First-principles data

According to PBEsol, CsFe2Sb2 (#139) has a calculated band gap of 0.0 eV. At the r²SCAN+rVV10 level, ordered Sn0.5Ge0.5S (#6) shows a calculated band gap of 0.2 eV. At the HSE06 level, Sr2MnGaO5 (#46) shows a calculated band gap of 2.9 eV. At the HSE06 level, Li2Mn2C12O12·2H2O (#14) shows a calculated band gap of 4.2 eV. According to r²SCAN+U+rVV10, CsTlCuCl4 (#11) has a calculated band gap of 0.9 eV. At the HSE06 level, InV4Se8 (#216) shows a calculated band gap of 0.9 eV. According to HSE06, RbKIn2Pb2 (#99) has a calculated band gap of 0.0 eV. According to HSE06+D3, C38H52N2Te2 (#2) has a calculated band gap of 2.2 eV. According to DD-r²SCANH with spin-orbit coupling, tetragonal lead(II) titanate (#99) (at the r2SCAN geometry) has a calculated band gap of 3.4 eV. At the r2SCAN level, TiMnNi2Pt2Al2 (#115) shows a calculated band gap of 0.0 eV. At the HSE06 level, CsCaPmCl6 (#163) (remark: 4f levels left out) shows a calculated band gap of 6.7 eV. At the HSE06 level, C14H12F2N6O2S (P-1) shows a calculated band gap of 3.8 eV. According to HSE06, Rb2Sc2ZrTe6 (C2/m) has a calculated band gap of 1.0 eV. According to LDA, half-Heusler NbRuSb (F-43m) has a calculated band gap of 0.3 eV. At the HSE06 level, the (101) surface of Sc4Zn (I4/mmm) (12.7 Å film) shows a calculated band gap of 0.0 eV. At the HSE06 level, TaMoO4 (Cmmm) shows a calculated band gap of 1.4 eV. According to HSE06, wolframite-type scandium orthoniobate (#13) ((001) in-plane biaxial strain of +2%) has a calculated band gap of 5.1 eV. In the lab, unstrained ScNbO4 (monoclinic wolframite-type, P2/c) shows a band gap of 4.8 eV (powder, UV-vis diffuse reflectance). At the HSE06 level, Mn4Nb2O9 (#165) shows a calculated band gap of 3.5 eV. At the HSE06 level, TiTaF (#8) shows a calculated band gap of 0.0 eV. At the r2SCAN level, ordered Hg0.5Zn0.5Se (#115) (pressure: 3 GPa) shows a calculated band gap of 0.5 eV. At the HSE06 level, Sc2CAs (#194) shows a calculated band gap of 0.0 eV. At the HSE06+D3 level, RbAu (F-43m) shows a calculated band gap of 3.4 eV. According to r2SCAN, BaAg2AlSe4 (#121) (in the unit cell of BaAg2InSe4) has a calculated band gap of 0.0 eV. According to HSE06, BeCu2SnSeS3 (#1) has a calculated band gap of 1.7 eV. At the r2SCAN level, Ge2NbO6 (P21/c) shows a calculated band gap of 0.2 eV. According to r²SCAN+rVV10, C7H12ClO6P (#2) has a calculated band gap of 4.4 eV. According to HSE06, C4H2ClN3O2 (#33) has a calculated band gap of 4.0 eV. According to HSE06, Cs2K2BeAs2 (#166) has a calculated band gap of 1.4 eV. At the HSE06 level, Cs3VF6 (#166) shows a calculated band gap of 3.7 eV. According to DD-RSH-CAM, Ca2TiO4 (#91) has a calculated band gap of 6.6 eV. At the r2SCAN level, BiReO4 (#63) shows a calculated band gap of 0.0 eV. According to r²SCAN+rVV10, Cu29S4 (#99) has a calculated band gap of 0.0 eV.